{"formula": "CsEuTe₃O₈", "sg": "P-1", "xc": "DFT-r2SCAN", "calculated direct band gap [eV]": 0.25, "calculated band gap including spin-orbit coupling [eV]": 0.26}
{"formula": "Co₂Si–AlGaAs₂(001) interface", "xc": "r2SCAN with HSE06 band edges", "remark": "this method failed a lab check: a barrier's change between two contacts on one III–V crystal; this method failed a lab check: a barrier's change between two nitrides or other such compounds on Si or Ge", "n-type SBH [eV]": 0.97, "p-type SBH [eV]": 0.77}
{"formula": "ScTi₄Mn₂", "sg": "I4/mmm", "case": "(001) face", "xc": "DFT-PBEsol", "surface energy γ [J m-2]": 1.66}
{"formula": "Na2HgSiSe4", "sg": "I-42m", "xc": "DFT-PBEsol", "softest optical mode frequency at q = 0 (negative if unstable) [cm⁻¹]": 33.17, "mean clamped-ion dielectric constant": 7.233, "isotropically averaged refractive index n(λ → ∞)": 2.689}
{"formula": "Sb₈Te₉", "sg": "P-3m1", "xc": "HSE06 with spin-orbit coupling", "bandgap calculated using HSE06 with SOC [eV]": 0.00, "E_inv (HSE06, negative for inverted bands) [eV]": -0.17, "HSE06 topological band gap [eV]": 0.00}
{"formula": "Ca₃Pd₄Ge₄", "sg": "Immm", "xc": "DFT-r2SCAN", "spectral reflectance R(λ) at 450 nm [%]": 50, "spectral reflectance R(λ) at 550 nm [%]": 55, "spectral reflectance R(λ) at 633 nm [%]": 55, "spectral reflectance R(λ) at 650 nm [%]": 55}
{"formula": "SrSnO₃–PbHfO₃ heterointerface, (001) orientation, at the in-plane lattice constant of Sr₀.₅Pb₀.₅Hf₀.₅Sn₀.₅O₃", "xc": "a dielectric-dependent hybrid + SOC", "remark": "this method failed a lab check: barrier for electrons", "conduction band offset of PbHfO₃ with respect to SrSnO₃ [eV]": 0.805}
{"formula": "In5PAs4", "sg": "I-4m2", "case": "+2.4% biaxial strain in the (001) plane", "xc": "SevenNet-l3i5+D3(BJ) (machine-learned potential)", "softest optical mode frequency at q = 0 (negative if unstable) [cm⁻¹]": 43.15}
{"formula": "LaY₂Sc₃O₉", "sg": "Cm", "xc": "DFT-r2SCAN", "mean atomic volume [Å3/atom]": 12.9}
{"formula": "C₁₆H₁₄N₂O₄", "sg": "P-1", "xc": "r2SCAN+rVV10", "number of 2p electrons per carbon atom in filled states": 2.7, "mean energy of the filled carbon 2p states measured from the valence band edge [eV]": -4.70, "number of 1s electrons per hydrogen atom in filled states": 0.7, "mean energy of the filled hydrogen 1s states measured from the valence band edge [eV]": -5.69, "number of 2p electrons per oxygen atom in filled states": 4.7, "mean energy of the filled oxygen 2p states measured from the valence band edge [eV]": -3.19}
{"formula": "K₂Zn₅As₄", "sg": "Cmcm", "case": "(111) face", "xc": "r2SCAN+rVV10", "surface energy γ [J m-2]": 0.61}
{"formula": "Ti3N2", "sg": "R-3c", "xc": "isotropic Eliashberg theory in r2SCAN", "isotropic Eliashberg Tc (r2SCAN, SOC-corrected where applicable) [K]": 0.3}
{"formula": "ZnGa₂GeN₄", "sg": "I-4", "xc": "DFT-HSE06", "calculated bandgap [eV]": 2.87, "observed": "ZnGa2GeN4 (alloy, P63mc): band gap = 3.02 eV"}
{"formula": "YAgHg₂F₈", "sg": "I422", "xc": "DFT-r2SCAN", "bulk modulus [GPa]": 67}
{"formula": "ZrMoN₂", "sg": "P312", "case": "in the unit cell of TiMoN₂", "xc": "DFT-r2SCAN", "basal-plane ρe-ph at 300 K [micro-ohm cm]": 86.97, "phonon-limited electrical resistivity ρc at 300 K [micro-ohm cm]": 83.27, "electron-phonon interaction constant lambda": 1.147, "conduction-electron mean free path at 300 K [nm]": 3.028}
{"formula": "BaCu₂O₂", "sg": "I4₁/amd", "case": "N_O center, at the allowed chemical potentials that minimize its formation energy", "xc": "r2SCAN with HSE06 band edges", "defect formation energy of the +1 charge state for EF at the valence band edge [eV]": 3.30, "defect formation energy of the 0 charge state for EF at the valence band edge [eV]": 3.17, "defect formation energy of the -1 charge state for EF at the valence band edge [eV]": 4.66}